First-principles data

crystal	space group	case	observed	theory	result
tetragonal YNbO4	I41/a, tetragonal	uniaxial strain ∥ [001]: +1.5%, transverse dimensions constant	unstrained YNbO4 (C2/c): band gap = 4.1 eV	DD-RSH-CAM+SOC	calculated smallest direct gap 6.994 eV
chalcopyrite CdSiAs2	I-42d	+2% biaxial strain in the (100) plane	unstrained CdSiAs2 (I-42d): band gap = 1.6 eV	HSE	calculated smallest direct gap 1.295 eV; energy relative to the unstrained cell 5.897 meV/atom; mean in-plane stress, positive in tension 1.932 GPa
Cu2ZnSiS4	Pc	-	Cu2ZnSiS4 (wurtz-stannite, Pmn21): smallest direct gap = 3.39 eV (single crystal, E perpendicular to c, extrapolated to 0 K, piezoreflectance)	DD-r²SCANH	calculated smallest direct gap 3.271 eV
scandium indium aluminum nitride (Sc2InAlN4)	Pm, monoclinic	+1% [010] uniaxial strain	-	LDA	calculated smallest direct gap 2.076 eV
Hg2Be4S3Se3	P3m1, trigonal	-	-	sX-LDA	calculated smallest direct gap 1.702 eV
magnesium tin nitride (MgSnN2)	Cm, monoclinic	-	MgSnN2 (alloy, Fm-3m): band gap = 2.3 eV	GW (G₀W₀@HSE06)	calculated smallest direct gap 2.058 eV
SnPtS4	Imma	-	-	evGW0@r²SCAN	calculated smallest direct gap 2.061 eV
In4Al3P6Sb	Cm, monoclinic	applied [001]–[010] shear of +4.5%	-	DD-RSH-CAM	calculated smallest direct gap 1.715 eV
C6HBr2N3O6	C2	at 1.5 GPa	-	evGW0@PBEsol	calculated smallest direct gap 5.078 eV
PbSn5Te6	C2/m	-	-	mBJ	calculated smallest direct gap 0.388 eV
strontium tantalum vanadium oxide (Sr3TaVO8)	R3m, rhombohedral	cell parameters taken from Sr3VAsO8	-	r²SCAN	calculated smallest direct gap 4.257 eV
sodium lutetium ruthenium hydride (NaLuRuH6)	F-43m, cubic	-	-	HISS+SOC	calculated smallest direct gap 4.738 eV
calcium chloride (CaCl2)	-	(101) film, around 14 angstroms thick, outermost chlorine swapped out for fluorine	-	HSE	calculated smallest direct gap 5.937 eV
Ti3N2O3	Cmcm	-	-	RS-DDH+SOC	calculated smallest direct gap 2.728 eV
copper hafnium sulfide (Cu2HfS3)	P21/m, monoclinic	-	-	HSE12s+SOC	calculated smallest direct gap 1.670 eV
BN	Fmm2	-	BN (hexagonal layered, P63/mmc): smallest direct gap = 6.36 eV (film, 300 K, photocurrent excitation spectroscopy)	PBE0	calculated smallest direct gap 6.663 eV
magnesium mercury zinc telluride (MgHgZnTe3)	Imm2, orthorhombic	-	-	HSE	calculated smallest direct gap 1.495 eV
yttrium oxide (YO2)	C2/m, monoclinic	-	-	HSE	calculated smallest direct gap 6.078 eV
ZrSn2SSe5	P3m1	-	-	B3PW91	calculated smallest direct gap 2.012 eV
wurtzite BeSe	P63mc, hexagonal	applied [1-100]–[11-20] shear of +3%	unstrained BeSe (zincblende, F-43m): smallest direct gap = 5.5 eV (direct gap at zone centre)	GW (G₀W₀@r²SCAN)	calculated smallest direct gap 5.368 eV
hafnium titanium zirconium oxide (HfTiZr2O8)	C2, monoclinic	-	-	HSE06+D3(BJ)	calculated smallest direct gap 4.780 eV
RbAu	Fm-3m	-	-	RS-DDH	calculated smallest direct gap 3.508 eV
O3-NaCoO2	R-3m, rhombohedral	+1% [1-100] uniaxial strain	-	LDA	calculated smallest direct gap 0.831 eV
SiO2	P21/c, monoclinic	ε_biax = -0.75% in the (100) plane	unstrained SiO2 (P42/mnm): optical gap = 8.75 eV (single crystal, 290 K, optical absorption threshold)	HSE	calculated smallest direct gap 7.421 eV; hole mass (harmonic mean over directions) 2.823 m_e
ferroelectric LiTaO3	R3c	-	smallest direct gap = 4.9 eV (298 K)	HSE06@PBE	calculated smallest direct gap 5.678 eV
C4H8N10O8	P-1, triclinic	at 1.5 gigapascals	-	r²SCAN+rVV10	calculated smallest direct gap 2.897 eV
Cs2B2ZrO6	R-3m, rhombohedral	-	-	r²SCAN	calculated smallest direct gap 4.026 eV
lithium yttrium oxide (LiYO2)	P4/nmm, tetragonal	cell parameters taken from LiBiO2	-	LDA	calculated smallest direct gap 1.642 eV
RbC2N2Br	C2/m, monoclinic	ε_biax = -0.75% in the (001) plane	-	evGW@r²SCAN	calculated smallest direct gap 9.338 eV
cadmium mercury zinc selenide (CdHgZnSe3)	Cm, monoclinic	-	-	DD-r²SCANH	calculated smallest direct gap 1.220 eV
cesium beryllium arsenide (Cs4BeAs2)	R-3m, rhombohedral	-	-	HSE	calculated smallest direct gap 1.781 eV
AgNCO	P21/m, monoclinic	(001) biaxial strain, ε∥ = +2%, ε⊥ = 0	-	HSE06+D3	calculated smallest direct gap 4.657 eV